Simulation summary

| Crystal | Symmetry | System | expt. | Functional | Remark | Result |
|---|---|---|---|---|---|---|
| AgAs2O2Y2Zn | P-4m2 | - | - | r2SCAN meta-GGA | - | frequency of the highest phonon mode 583 cm^-1; phonon band center 209 cm^-1; first-moment Debye temperature 400 K; largest phonon band gap 65 cm^-1; zero-point vibrational energy (ZPVE) 38.8 meV per atom; c_V(298 K) 0.335 J g⁻¹ K⁻¹ |
| Ga4S2Se3 | C2/m | - | - | DFT (PBEsol) | - | logarithmic average phonon frequency ω_log 13.1 meV; λ_L (clean limit) 60 nm; ξ_0 (clean limit) 743 nm; superconducting gap variation over the Fermi surface 41 %; electron–phonon coupling constant times mean square phonon energy 143 meV² |
| kesterite Ag2GeS4Zn | - | CB electrons | - | HSE06 + SOC | - | S at carrier concentration 1e+18 cm⁻³ and T = 900 K -438 μV/K; S at carrier concentration 1e+19 cm⁻³ and T = 900 K -246 μV/K; S at carrier concentration 1e+20 cm⁻³ and T = 900 K -95 μV/K |
| BiCsSe2 | R3m | - | - | HSE06 hybrid DFT | - | calculated direct band gap 1.98 eV; calculated band gap in the presence of spin-orbit coupling 1.11 eV; calculated lowest direct bandgap including spin-orbit interaction 1.43 eV |
| RbTmO2 | R-3m | interstitial H | - | r2SCAN with HSE06 band edges | 4f levels left out | (1+/1-) transition level above the valence band 3.62 eV; (1+/1-) transition level below the conduction band 1.54 eV |
| CaLaO(BO3) | Pnma | - | - | r2SCAN + SOC | - | valence-band spin splitting 0.00 meV; valence-band spin-splitting strength α_v 0.00 eV Å; spin splitting Δ_CB 0.00 meV; conduction-band spin-splitting coefficient α 0.00 eV Å |
| Al5InSc6 | Immm | - | - | r2SCAN meta-GGA | - | density of states at the Fermi level 0.38 per eV per atom |
| Al2As3Ga | Cc | - | - | r2SCAN meta-GGA | - | E_hull 3 meV per atom; cohesive energy per atom 3.67 eV/atom; crystal density 4.22 g cm⁻³ |
| BaIrLa2Sr | P4/mmm | - | - | r2SCAN meta-GGA | - | Ba quadrupolar asymmetry parameter η_Q 0.00; EFG V_zz (Sr) -14.0 ×10²¹ V/m²; Sr quadrupolar asymmetry parameter η_Q 0.00 |
| IK3O6Rb2 | C2/m | - | - | r2SCAN meta-GGA | - | mean atoms-in-molecules (AIM) charge on Rb 0.84 e; mean atoms-in-molecules (AIM) charge on K 0.83 e; mean atoms-in-molecules (AIM) charge on I 3.52 e; mean atoms-in-molecules (AIM) charge on O -1.28 e |
| Al2Br2SSe | Cm | - | - | r2SCAN + SOC | - | valence-band spin splitting 6 meV; valence-band spin-splitting strength α_v 0.17 eV Å; spin splitting Δ_CB 0.00 meV |
| Al2Ca2Te5 | P-3m1 | - | - | PBEsol+D3(BJ) | doubtful | electron effective mass 0.15 m_e |
| GeScSe3 | R-3 | - | - | DFT-LDA | - | highest phonon frequency at q = 0 for the cell used in the calculation 323.0 cm^-1 |
| antiperovskite Ba3SnO | Pm-3m | electrons | - | HSE06 + SOC | - | S at carrier concentration 1e+18 cm⁻³ and T = 300 K -24 μV/K; S at carrier concentration 1e+19 cm⁻³ and T = 300 K -132 μV/K; S at carrier concentration 1e+20 cm⁻³ and T = 300 K -70 μV/K; S at carrier concentration 1e+21 cm⁻³ and T = 300 K -35 μV/K |
| As5Cu4Zr2 | I4/mmm | - | - | r2SCAN meta-GGA | - | V/N 16.4 Å3/atom |
| BaCuS3Sc | Cmcm | - | band gap = 2.06 eV (powder, diffuse reflection spectroscopy) | HSE06 hybrid DFT | - | calculated band gap E_g 1.77 eV |
| GaO4Ta | Cmmm | - | GaO4Ta (P2/c): band gap = 4.61 eV (powder, diffuse reflectance) | DD-RSH-CAM | - | calculated band gap E_g 4.59 eV |
| Be4Te3Se | Amm2 | +1% biaxial strain in the (010) plane | - | GFN1-xTB (tight binding) | - | min. optical phonon freq. at Γ (imag. as negative) 42.83 cm^-1 |
| BMg2N4P | Pmn2_1 | - | - | HSE06 hybrid DFT | - | calculated direct band gap 4.73 eV; crystal density 3.27 g cm⁻³; energy relative to competing phases 247 meV per atom |
| (11-20) La2SbSe surface | R-3m | 8.9 Å thick layer | - | HSEsol | - | calculated band gap E_g 0.00 eV |
| SrGeO3(10-1) grown on GeS(100) | - | - | - | r2SCAN+rVV10 | - | work of separation W_sep 0.337 J m-2; shortest film–substrate distance 2.06 Å; interface dipole Δ -0.751 eV |
| MgSc6Sn | P4/mmm | - | - | r2SCAN meta-GGA | - | EFG V_zz (Mg) -0.48 ×10²¹ V/m²; Mg quadrupolar asymmetry parameter η_Q 0.00; size of the Mg NMR quadrupolar coupling C_Q 2.32 MHz; position of the highest-frequency peak in the magnesium NQR spectrum 0.697 MHz; EFG V_zz (Sn) 0.80 ×10²¹ V/m²; Sn quadrupolar asymmetry parameter η_Q 0.00 |
| V4CN | P-3m1 | - | - | r2SCAN meta-GGA | - | room-temperature resistivity 20.7 micro-ohm cm |
| Br3PS24 | R3m | - | - | r2SCAN+rVV10 | - | mean atoms-in-molecules (AIM) charge on P 0.92 e; mean atoms-in-molecules (AIM) charge on S 0.00 e; mean atoms-in-molecules (AIM) charge on Br -0.31 e |
| C6H6ClN | P2_1/m | - | - | PET-OMat-S+D3(BJ) (machine-learned potential) | - | V/N 11.1 Å3/atom |
| ScZrN2 | P4/mmm | - | - | r2SCAN meta-GGA | - | ε′(633 nm) -4.8; imaginary part of the dielectric constant at a wavelength of 633 nm 0.92 |
| Ca2InSn | P4/mmm | - | - | r2SCAN meta-GGA | - | EFG V_zz (Ca) -0.84 ×10²¹ V/m²; Ca quadrupolar asymmetry parameter η_Q 0.03; size of the Ca NMR quadrupolar coupling C_Q 0.829 MHz; position of the highest-frequency peak in the calcium NQR spectrum 0.178 MHz; EFG V_zz (In) -16.3 ×10²¹ V/m²; In quadrupolar asymmetry parameter η_Q 0.00 |
| (100) Cr4GaS8 surface | F-43m | outermost layer 2 S, subsurface Cr2S2 | - | r2SCAN meta-GGA | - | specific surface energy 0.37 J m-2 |
| BIn2O12P3 | P6_3/m | - | - | r2SCAN shifted to the HSE06 gap | - | zero-frequency electronic refractive index 1.62; high-frequency relative permittivity 2.64; n(589 nm) 1.64; birefringence in the long-wavelength limit 0.000; birefringence Δn at 589 nm 0.000; constringence 70 |
| PtS6F2 | C2/m | on the lattice of NiS6F2 | - | r2SCAN+rVV10 | - | min. optical phonon freq. at Γ (imag. as negative) 68.58 cm^-1 |
| Ga2TaSbO8 | Cmmm | electrons | - | r2SCAN + SOC | - | S at carrier concentration 1e+18 cm⁻³ and T = 300 K -480 μV/K; S at carrier concentration 1e+19 cm⁻³ and T = 300 K -286 μV/K; S at carrier concentration 1e+20 cm⁻³ and T = 300 K -129 μV/K; S at carrier concentration 1e+21 cm⁻³ and T = 300 K -46 μV/K |
| Nb2O6Ta | P4_2/mnm | - | - | r2SCAN meta-GGA | - | formation enthalpy -2.81 eV/atom |